DFT results

crystal  symmetry  case  theory  remark  ΔH_f [eV/atom]  observed
Bi₅Ho₃Mg  P6₃/mcm, hexagonal  -  r2SCAN  -  -0.62  -
Cd₂HgS₃  Cc, monoclinic  -  r²SCAN+rVV10  -  -0.59  -
PtS₂SnTe₂  P2/m, monoclinic  -  MS-B86bl  doubtful: it includes the strain energy of another functional's geometry  -0.29  -
Al₆NbTi₅  Immm, orthorhombic  -  r2SCAN  -  -0.45  -
Ag₃Al₅Ba  Cmcm, orthorhombic  -  r2SCAN  -  -0.19  -
ordered Cs₂Hg₀.₅Cd₀.₅Sn  Pmma, orthorhombic  -  r²SCAN+rVV10  -  -0.34  -
Ca4PbO5  I4  -  r2SCAN  -  -2.80  -
BiPd₆Te₂  I4mm, tetragonal  -  HSE06  -  -0.48  -
H₈Li₃Re  Cm, monoclinic  -  r2SCAN  -  -0.34  -
GdRh₂  Fd-3m, cubic  -  vdW-DF3-opt2  -  -0.73  formation enthalpy -196 kJ/mol (by direct synthesis calorimetry)
Hf₅Sb₉  P4/n, tetragonal  -  r2SCAN  -  -0.50  -
Cs₄P₂PdS₈  P-1, triclinic  -  r²SCAN+rVV10  -  -1.04  -
Rb2PoCl6  I4/m  -  r2SCAN  -  -1.58  -
S₂Se₂Te₂Zr₃  P1, triclinic  ordered P1 structure with 40% unlike-atom pairs  LDA  doubtful: it includes the strain energy of another functional's geometry  -1.35  -
AlGeNa  P4/nmm, tetragonal  -  PBEsol  -  -0.20  -
AsGa₇Sb₆  I-4m2, tetragonal  -  r2SCAN  -  -0.25  -
Ag₂BaHg₂O₄  P4/nbm, tetragonal  -  r2SCAN  -  -0.95  -
IrPtW₂  P2/m, monoclinic  2:2 superlattice  SevenNet-0 (machine-learned potential)  -  -0.38  -
Fe5W3  R32  -  AM05  doubtful: it includes the strain energy of another functional's geometry  0.10  -
GeSi₂Ti₃Zn₆  C2/m, monoclinic  -  optB86b-vdW  doubtful: it includes the strain energy of another functional's geometry  -0.32  -
Bi4NiPd8Te6  P3m1  -  r2SCAN  -  -0.31  -
As₂B₃GaNP  Cm, monoclinic  -  LAK  -  -0.02  -
Ga₅Gd₃O₁₂ garnet  -  -  LDA  -  -2.86  -
Ba4YNp3O12  C2/m  -  r²SCAN+U  -  -3.44  -
Ag₂CoCuIn₂  P3m1, trigonal  -  MS-PBEl  doubtful: it includes the strain energy of another functional's geometry  0.07  -
PtTi₃  Pm-3m, cubic  -  r2SCAN  -  -0.54  -
RbGa2F7  Cmmm  -  r2SCAN  -  -2.88  -
GaAl5  P-6m2  -  SevenNet-l3i5 (machine-learned potential)  -  0.01  -
ordered CdS₀.₄Se₀.₄Te₀.₂  P1, triclinic  -  PBEsol  -  -0.45  -
CaRh3Ge7  R-3c  -  r2SCAN  -  -0.46  -
Pt₇RuV₄  Cmm2, orthorhombic  -  LDA  -  -0.49  -
Mg₅Pt₆Sn  Cmmm, orthorhombic  -  r2SCAN  -  -0.84  -